BaSr2Au2 in P4/mbm / DFT-r2SCAN / enthalpy of formation: -0.64 eV/atom
Al2GaNi9 in No. 123 / DFT-r2SCAN (remark: metallic, and in good metals electrons carry most of the heat) / K/G: 2.07 / longitudinal sound velocity: 6.38 km/s / transverse wave speed cT: 3.46 km/s / average sound velocity: 3.86 km/s / T_Debye: 517 K / amorphous limit of the lattice thermal conductivity: 1.5 W/mK
Al2O9Sr3Zr in No. 164 / DFT-HSE06 / largest magnitude of the magnetisation integrated over one O-centred atomic sphere: 0.38 Bohr magnetons
LuBi2O4Cl in P4/mmm / DFT-r2SCAN / single-crystal elastic constant C11: 184 GPa / single-crystal elastic constant C12: 102 GPa / single-crystal elastic constant C13: 32.5 GPa / single-crystal elastic constant C33: 92.4 GPa / single-crystal elastic constant C44: 25.3 GPa / single-crystal elastic constant C66: 97.4 GPa
CeO6RhSr2 in No. 14 / DFT-r2SCAN / mean combined spin moment of each Rh atom and the polarization it induces: 1 Bohr magnetons
MoS8Sn2Zr in No. 12, +2.4% uniaxial strain along [100] / GAM / density of states within about 0.4 eV of the Fermi energy: 0.473 states/eV per atom
Al2As5B2Ga in No. 160 / DFT-PBEsol / C33: 203.9 GPa / C44: 43.56 GPa / Poisson's ratio (Hill): 0.248 / theoretical Vickers hardness (Hv, empirical model): 7.875 GPa / polycrystalline longitudinal elastic wave velocity vl: 5.847 km/s / shear sound speed (polycrystalline): 3.385 km/s
Fe10NdSi2 in No. 71 / DFT-r2SCAN / cell volume per atom: 13.2 Å³/atom
Ag4F3H in No. 221 / AM05 / calculated energy band gap: 0.69 eV
CV2 in No. 62 / DFT-r2SCAN / single-crystal elastic constant C44: 79.5 GPa / single-crystal elastic constant C55: 154 GPa / single-crystal elastic constant C66: 115 GPa
LaIn0.875Sc0.125O3 in No. 62, random alloy / DFT-HSE06 / calculated SOC-corrected band gap: 4.65 eV
Fe3Ni4Zn in Pmmm / DFT-r2SCAN / density: 8.55 g/cc
Cu2NbPd2 in No. 12 / DFT-r2SCAN / enthalpy of formation: -0.22 eV/atom
AlCu2MgTe4 in No. 121 / r2SCAN+rVV10 / EF-referenced center of mass of the occupied Te 5p partial DOS: -2.60 eV
ScTaNbO6 in P42nm / r2SCAN and HSE06 / highest infrared-active longitudinal optical mode frequency: 825 cm⁻¹
EuCuCmTe3 in No. 63 / r2SCAN+rVV10 / average atomic basin volume of europium from Bader analysis: 22.1 Å³ / average atomic basin volume of copper from Bader analysis: 16.1 Å³ / average Bader volume of Cm: 21.1 Å³ / average atomic basin volume of tellurium from Bader analysis: 38.9 Å³
Al2Ge2Sr in No. 62 / DFT-r2SCAN / PDOS(EF) of strontium 4d orbitals per eV per atom of Sr: 0.023 / PDOS(EF) of aluminum 3p orbitals per eV per atom of Al: 0.010 / PDOS(EF) of germanium 4s orbitals per eV per atom of Ge: 0.003 / PDOS(EF) of germanium 4p orbitals per eV per atom of Ge: 0.065
MgO3Zr in No. 99 / WC / conduction-band effective mass: 0.45 m_e
HfTiO4 in P1, at 300 K / DFT-r2SCAN / Λ_median of heat-carrying phonons: 39 nm / thermal-conductivity-weighted median phonon group velocity: 2.8 km/s / median relaxation time of heat-carrying phonons: 13 ps
orthorhombic Gd2Mo3O12 / DFT-r2SCAN / cell volume per atom: 17.1 Å³/atom [experimental value: volume = 17.03 Å³/atom (diffraction)]
KRhSe2 in No. 166 / PET-OMAD-S (machine-learned potential) / G_VRH: 25.85 GPa / aggregate Young's modulus Y (VRH): 66.99 GPa / C11: 116.0 GPa / C12: 40.45 GPa / C13: 38.08 GPa / C33: 57.90 GPa
YHfGe in P4/nmm / DFT-r2SCAN / density of states within about 0.2 eV of the Fermi energy: 0.657 states/eV per atom / Drude plasma energy ħω_p averaged over directions: 2.869 eV / ħω_p,ab: 3.339 eV / Drude plasma frequency for light polarized along c: 1.551 eV / direction-averaged ρλ: 21.67 10⁻¹⁶ Ω m² / in-plane ρλ product: 16.29 10⁻¹⁶ Ω m²
AsAtTe in No. 156 / r2SCAN+rVV10 shifted to the HSE06 gap / ordinary-ray index of refraction at a wavelength of 589 nm: 5.21 / refractive index along the c axis at 589 nm: 5.52
CdMg5O6 in No. 12, at 600 K / DFT-r2SCAN / wavenumber below which modes carry 50% of the heat in a polycrystal with 100 nm grains: 115 cm⁻¹ / wavenumber below which modes carry 90% of the heat in a polycrystal with 100 nm grains: 377 cm⁻¹